orthorhombic Hf<sub>6</sub>CoRh<sub>5</sub> (space group Cmmm) by r2SCAN meta-GGA -> E<sub>hull</sub> 59 meV atom⁻¹, cohesive energy 6.64 eV/atom, density of states at the Fermi level 0.72 per eV per atom, bare linear specific-heat coefficient γ<sub>b</sub> 20.4 mJ/(mol K²), ρ 13.34 g/cm³, formation enthalpy with spin-orbit coupling -0.806 eV/atom
LiLuCu2As2 (space group P-3m1) by r2SCAN meta-GGA -> E<sub>hull</sub> 28 meV atom⁻¹, cohesive energy 3.99 eV/atom, density of states at the Fermi level 0.04 per eV per atom, bare linear specific-heat coefficient γ<sub>b</sub> 0.60 mJ/(mol K²), ρ 7.97 g/cm³
L21 LaCu<sub>2</sub>In by r2SCAN meta-GGA -> equilibrium volume at 300 K 20.53 Å³ per atom, crystal density (300 K) 7.70 g/cm³, bulk modulus without zero-point or thermal effects 78 GPa, bulk modulus at 0 K 77 GPa, bulk modulus at 300 K 72 GPa, constant-pressure heat capacity at 300 K 104.0 J/(mol K) [lab value: volume 20.14 Å³/atom (diffraction)]
hexagonal Hf<sub>3</sub>GaC<sub>2</sub> (space group P6<sub>3</sub>/mmc) by r2SCAN meta-GGA -> E<sub>hull</sub> 0.0 meV atom⁻¹, cohesive energy 7.15 eV/atom, density of states at the Fermi level 0.20 per eV per atom, bare linear specific-heat coefficient γ<sub>b</sub> 2.82 mJ/(mol K²), ρ 11.61 g/cm³, formation enthalpy with spin-orbit coupling -0.955 eV/atom
tetragonal FeMn<sub>4</sub>Ni<sub>4</sub> (space group I4/mmm) by PBEsol+DMFT (remark: not the ground state) -> γ 57.852 mJ/(mol K²)
tetragonal SrCoSi (space group P4/nmm), (100) face, d<sub>slab</sub> = 5.8 Å by PBEsol+DMFT -> γ 6.705 mJ/(mol K²)
CdPbTe2 (space group R-3m) by r2SCAN meta-GGA -> S at 298.15 K 214.24 J/(mol K)
amorphous W50Zr50 by r2SCAN meta-GGA (remark: a learned potential made the glass) -> vibrational entropy at 300 K 4.64 k_B per atom, E<sub>ZPE</sub> 25.1 meV atom⁻¹